Simulation summary

C28H16N2 in C2/c by rVV10 → volume per atom 10 A^3/atom; vs experiment: volume = 10.38 Å³/atom (190 K, diffraction)
SrAu2(SO4)4 in C2/m by r²SCAN → hull distance 0.0 meV atom⁻¹, cohesion energy 4.23 eV atom⁻¹, density ρ 4.09 g/cc, heat of formation with spin-orbit effects included -1.374 eV atom⁻¹
tripotassium hexafluorocobaltate in #12 by r2SCAN+U and HSE06 → static dielectric constant ε<sub>0</sub> 7
rutile-type tungsten(IV) oxide, at p = 1.5 GPa by GGA-PBEsol → density of electronic states g(E) within roughly 0.2 eV on either side of the Fermi level 0.287 states/eV per atom
Ru<sub>5</sub>AuGa<sub>6</sub> in #71 by r²SCAN → interband contribution to ε<sub>2</sub> at 3 eV 13, interband contribution to ε<sub>2</sub> at 5 eV 7.6
alpha-magnesium orthogermanate, (010) facet, terminated by half a plane of Mg, with O beneath, from the bulk band edges by HSE → surface ionisation energy 8.1 eV
NaBaH in #129 by r2SCAN+rVV10 → ΔE<sub>f</sub> -0.3 eV atom⁻¹
sodium strontium orthoborate in #14, (010) facet, Na-terminated, with O beneath, from the bulk band edges by HSE → surface ionisation energy 5.1 eV
Rb<sub>2</sub>Ge<sub>2</sub>Se<sub>5</sub> in #15 by r2SCAN+rVV10 → electron effective mass at 4° from the a axis 0.36 m₀, m<sub>e</sub>* along b 0.37 m₀, m<sub>e</sub>* at 4° from the ab-plane normal 0.80 m₀
Ruddlesden–Popper Sr<sub>3</sub>Ti<sub>2</sub>O<sub>7</sub>, vanadium incorporated on the Ti sublattice by r2SCAN with HSE06 band edges → ε(0/+) − E<sub>v</sub> 2.28 eV, E<sub>c</sub> − ε(0/+) 1.15 eV, ε(-/0) − E<sub>v</sub> 2.94 eV, E<sub>c</sub> − ε(-/0) 0.49 eV
MnIr(110) with a Pt(110) overlayer, fit 3 by r2SCAN+rVV10 → interface separation energy 4.57 J m-2, minimum atom–atom distance between film and substrate 2.31 angstrom, work function difference (Pt minus MnIr) 0.523 eV
K<sub>2</sub>TlGaI<sub>4</sub> in #10 by r2SCAN+rVV10 → ΔE<sub>f</sub> -1.1 eV atom⁻¹